DFT results

With HSE, we obtain for La2YScO6 (P21/c) a calculated Eg of 6.12 eV.

Calculations on Mg2Ge2PSb3 (C2, No. 5) with HSEsol yield a calculated Eg of 1.12 eV.

Calculations on Ag4InGa (Cmcm, No. 63) with HSE yield a calculated Eg of 0.00 eV.

Calculations on the (110) facet of Mg4Pd5Au (P4/mmm, No. 123) (thickness t = 4.5 Å) with HSE yield a calculated Eg of 0.00 eV.

With HSE, we obtain for TlIn4Cl5 (I4/m, No. 87) a calculated Eg of 1.98 eV.

Calculations on CdI2-type nickel dioxide ([1-100] axis strained by +1.6%, remaining dimensions unchanged) with LDA (remark: doubtful: it relaxed to a cell whose proportions differ from the given one's by over 8%) yield a calculated Eg of 0.62 eV.

Calculations on K2BaSnI6 (R3) (+0.8% uniaxial strain along [11-20]) with HSE yield a calculated Eg of 3.62 eV.

In the lab, In2S3 (β, I41/amd) shows a band gap of 2.0 eV. Calculations on indium(III) sulfide (R-3m, No. 166) with HSE06+D3 yield a calculated Eg of 1.34 eV.

Calculations on AlIn2GaP3Sb (Pm, No. 6) ((001) biaxial strain, ε = +0.8%) with HSE yield a calculated Eg of 1.10 eV.

With r²SCAN, we obtain for lithium hexafluorotitanate (P-31m, No. 162) a calculated Eg of 5.17 eV.

Calculations on Na4Cd3(CO3)4(OH)2 (P21/c, No. 14) with r2SCAN+rVV10 yield a calculated Eg of 3.51 eV.

With r²SCAN, we obtain for MoRh2Pt6 (P42/mnm) a calculated Eg of 0.00 eV.

Calculations on KCrSnSe4 (Pm, No. 6) with r2SCAN+rVV10 yield a calculated Eg of 0.76 eV.

With HSE, we obtain for BaAm(PO4)2 (C2/c) a calculated Eg of 2.06 eV.

Calculations on Li2BaGeTe3S (Cm, No. 8) with HSE yield a calculated Eg of 1.21 eV.

With SCAN, we obtain for lithium hexafluoroplumbate (P321, No. 150) a calculated Eg of 4.03 eV.

With HISS, we obtain for Rh3CuZn2 (Cmmm) a calculated Eg of 0.00 eV.

With PBE0, we obtain for LuBiO4 (P21/c, No. 14) (+0.5% strain applied along the [001] axis) a calculated Eg of 3.12 eV.

Calculations on Cs3YTh2S6 (C2/m, No. 12) with r2SCAN+rVV10 yield a calculated Eg of 0.00 eV.

Calculations on tungsten dinitride (P6422, No. 181) with RS-DDH+SOC yield a calculated Eg of 1.55 eV.

With G0W0 with spin-orbit coupling, we obtain for Na2SeO4 (Cmcm) a calculated Eg of 7.46 eV.

With HSE, we obtain for ZnGa4P4S (R3m, No. 160) a calculated Eg of 2.28 eV.

Calculations on EuTi(PO4)2 (C2, No. 5) with HSE yield a calculated Eg of 0.17 eV.

With r2SCAN+U, we obtain for Li2Ni3TeO8 (C2/m) a calculated Eg of 0.40 eV.

Calculations on YbPdIn (P-62m, No. 189) with r²SCAN yield a calculated Eg of 0.00 eV.

With HSE06+D3(BJ), we obtain for ZrGeSeTe3 (Cmc21, No. 36) a calculated Eg of 0.93 eV.

With HSE, we obtain for RbNdMo2O8 (Pbcn) (remark: 4f levels left out) a calculated Eg of 5.13 eV.

Calculations on Ba3Au9Sn2 (Immm, No. 71) with r²SCAN yield a calculated Eg of 0.00 eV.

Calculations on NaTa3Ir3CuSn2Sb2 (R3m, No. 160) with HSE yield a calculated Eg of 1.08 eV.

As measured, ZnSc2Se4 (Fd-3m) has a band gap of 1.33 eV (powder, band-to-band photoluminescence peak). Calculations on ZnSc2Se4 spinel with r²SCAN yield a calculated Eg of 0.52 eV.

Calculations on HgNp2Br6 (P-31m) with HSE yield a calculated Eg of 3.10 eV.

Calculations on MoPt2Zn (P4/mmm, No. 123) with HSE12+SOC yield a calculated Eg of 0.00 eV.